Simulation summary

compound & symmetry & case & method & remark & computed VBM–CBM gap [eV] & experiment \\
\hline
Ca3AgZn2 & P4/mmm & - & r²SCAN & - & 0.00 & - \\
3R-molybdenum(IV) selenide & R3m & +1% uniaxial strain along [1-100] & DD-RSH-CAM & - & 1.43 & MoSe2 (3-layer polytype, R3m): optical gap 1.51 eV (nanostructure, 2 layers, photoluminescence) \\
Hf2V2C3N & R-3m & - & HSE & - & 0.00 & - \\
Y3TeBr7 & Cm & - & r2SCAN+rVV10 & - & 2.86 & - \\
Mg₂HfTiAg₈ & Immm & - & HSE & - & 0.00 & - \\
CsPaSe₂Cl & P2₁/m & - & HSE & - & 2.36 & - \\
matlockite-type bismuthyl iodide & - & on the r2SCAN+rVV10 structure & LC-ωPBE & - & 6.77 & band gap 1.77 eV \\
Sc2HfO & P63/mmc & - & HSE & - & 0.00 & - \\
CaAg4F7 & P-1 & - & HSE & - & 0.00 & - \\
Ir₄Rh₆NiPt₃ & P1 & - & HSE & - & 0.00 & - \\
SrCaSb2As2 & Pm & - & HSE & - & 0.00 & - \\
HfZrCN & Pmn2₁ & - & HSE & - & 0.00 & - \\
Sn₄TiS₄Se₆ & P3m1 & at 4 GPa & HSE06+D3(BJ) & - & 0.51 & - \\
gallium sesquisulfide & I4₁md & - & GW (G0W0@r2SCAN) & - & 4.29 & Ga2S3 (Cc): band gap 3.2 eV \\
Ca₂RuAgN & P4/mmm & - & HSE & - & 0.00 & - \\
calcium dioxide & I4/mmm & - & HSE & doubtful: two programs disagree under PBEsol & 5.04 & - \\
SnGe2 & P-3m1 & +1% biaxial strain in the (0001) plane, other dimensions held & GGA-PBEsol & - & 0.00 & - \\
Mg3ZnO4 & Pm-3m & - & HSE & - & 4.23 & - \\
BaSnF6 & Cmme & - & HSE & - & 6.89 & - \\
Hf₂MoAg & P4/mmm & - & HSE & - & 0.00 & - \\
Ca4Ce3PuN8 & R-3m & - & HSE & - & 1.79 & - \\
BaYAgSeS₂ & Cmcm & - & HSE & - & 2.33 & - \\
MgHCl & P6₃/mmc & - & B3LYP & - & 4.72 & - \\
Nb2VPt & P42/mmc & spins ferromagnetic & HSEsol & - & 0.00 & - \\